Calculated properties

* monolayer phosphorene on Pb(111): r²SCAN+rVV10 with HSE06 band edges (remark: this method failed a lab check: a barrier's change between two contacts, against spectra) φBn 0.358 eV, φBp 1.159 eV
* Sr2RhIrAl4 (Amm2): r2SCAN lightness (L*) 76, a* 4, b* value 13, chroma in the CIE L*a*b* colour space 13
* KAg2BiCl6 (R3): r²SCAN shifted to the HSE06 gap + SOC ordinary-ray index of refraction at a wavelength of 589 nm 2.04, refractive index nc at 589 nm 2.00
* Ba2RuRhGa6 (Immm, No. 71): r2SCAN wavelength at the reflectance minimum 510 nm, R at the reflectance dip 45 %
* Pd12Zn3In (P4/mmm): r2SCAN unscreened Drude ħω_p 4.98 eV, lowest principal unscreened plasma frequency 4.58 eV, quasi-static Q_LSPR (−ε1/ε2) at 633 nm 0.40, opaque-surface solar absorptance α_sol 32 %, daylight transmission at 10 nm thickness 24 %, hyperbolic bandwidth 0.00 eV
* BaLaAuS3 (Cmcm, No. 63): r²SCAN and r²SCAN+rVV10 static k value 19
* Ca2AuTe (Cmcm, No. 63): r²SCAN+rVV10 Ca-3d N(EF) per eV per Ca atom 0.36, Au-5d N(EF) per eV per Au atom 0.033, Te-5s N(EF) per eV per Te atom 0.004, Te-5p N(EF) per eV per Te atom 0.054
* Sc5Se4S (I4/m, No. 87): r2SCAN bulk elastic modulus 86 GPa
* La3Rh4Ga4 (Immm, No. 71): r2SCAN E_form -0.9 eV per atom
* ZrTiSn (P4/nmm): r2SCAN electric field gradient Vzz at Zr -4.55 ×10²¹ V/m², quadrupole asymmetry parameter for zirconium 0.00, modulus of the zirconium nuclear quadrupole coupling e²Qq/h 19.4 MHz, highest ν_NQR(Zr) 5.81 MHz, electric field gradient Vzz at Ti -0.33 ×10²¹ V/m², quadrupole asymmetry parameter for titanium 0.00
* TiNi (Pnma): r2SCAN electric field gradient Vzz at Ti 3.49 ×10²¹ V/m², quadrupole asymmetry parameter for titanium 0.85, modulus of the titanium nuclear quadrupole coupling e²Qq/h 20.9 MHz, highest ν_NQR(Ti) 4.12 MHz, electric field gradient Vzz at Ni 3.05 ×10²¹ V/m², quadrupole asymmetry parameter for nickel 0.40
* Ga6PSb4As (C2): PBE0-1/3 calculated bandgap energy 2.0 eV
* BaAg2MgV2O8 (P-3, No. 147), free carriers (electrons): HSE06 + SOC maximum power factor per unit relaxation time (PF/τ) at 300 K 9.5 ×10¹⁰ W/(m K² s), maximum power factor per unit relaxation time (PF/τ) at 600 K 14 ×10¹⁰ W/(m K² s), maximum power factor per unit relaxation time (PF/τ) at 900 K 15 ×10¹⁰ W/(m K² s)
* IrGeAs (P21/c, No. 14): r2SCAN shear modulus μ 112 GPa, Young's modulus 275 GPa, Poisson coefficient 0.23, volumetric mass density 11 g/cm^3, bulk modulus of elasticity 165 GPa, universal elastic anisotropy (AU) 0.57
* Fe5Zn2Ga (I4/mmm, No. 139): r2SCAN unscreened Drude ħω_p 4.89 eV, energy of the lowest plasmon mode 16.76 eV, quasi-static Q_LSPR (−ε1/ε2) at 633 nm 0.33, opaque-surface solar absorptance α_sol 35 %, daylight transmission at 10 nm thickness 24 %, hyperbolic bandwidth 0.00 eV
* Cu2Au5Al2 (P1, No. 1): r2SCAN density of electronic states at εF 0.27 per eV per atom
* C8H8I2 (P21/c, No. 14): r²SCAN+rVV10 electric field gradient Vzz at I 99.2 ×10²¹ V/m², quadrupole asymmetry parameter for iodine 0.09, modulus of the iodine nuclear quadrupole coupling e²Qq/h 1650 MHz, highest ν_NQR(I) 494 MHz
* Zr2Ti2PdPt3Si4 (Fmm2, No. 42): r²SCAN+D3(BJ) me* 0.62 m_e
* Gd5O4(TeO3)2Br3 (C2/m, No. 12): r2SCAN net magnetization 0.0 μ_B/atom
* Ni5Cu2Al (I4/mmm, No. 139): r2SCAN density of electronic states at εF 0.56 per eV per atom
* BaNi4Bi12 (Im-3, No. 204): r²SCAN+rVV10 unscreened Drude ħω_p 3.88 eV, energy of the lowest plasmon mode 14.23 eV, quasi-static Q_LSPR (−ε1/ε2) at 633 nm 0.41, opaque-surface solar absorptance α_sol 34 %, daylight transmission at 10 nm thickness 19 %, avg. Im ε_inter for λ from 800 to 2500 nm 47
* Ge2Si2C (Cm, No. 8): HSE06 (remark: doubtful) calculated bandgap energy 0.3 eV
* Mg2Zn7 (R-3m, No. 166): r2SCAN elastic constant C11 135 GPa, elastic constant C12 54.4 GPa, elastic constant C13 36.9 GPa, elastic constant C33 162 GPa, elastic constant C44 28.7 GPa, elastic constant C14 6.5 GPa
* Heusler LuPd2Sn, +0.75% shear strain between [001] and [110]: PBEsol electron-phonon resistivity at 300 K 43 μΩ-cm; vs expt.: unstrained LuPd2Sn (Fm-3m): resistivity 64.4 μΩ cm (polycrystal, 300 K, ac van der Pauw four-probe)